Values from experiment

composition	cell volume V (measured) [Å³]
Na5V3F14 (chiolite type, P4/mnc, 44 atoms per cell)	556.6
KPH3O4 (P21/c, Z = 8, 100 K, diffraction)	843.2
BaY2CuO5 (Pnma, 36 atoms per cell, diffraction)	491.5
K2S5 (P212121, 28 atoms per cell, diffraction)	746.4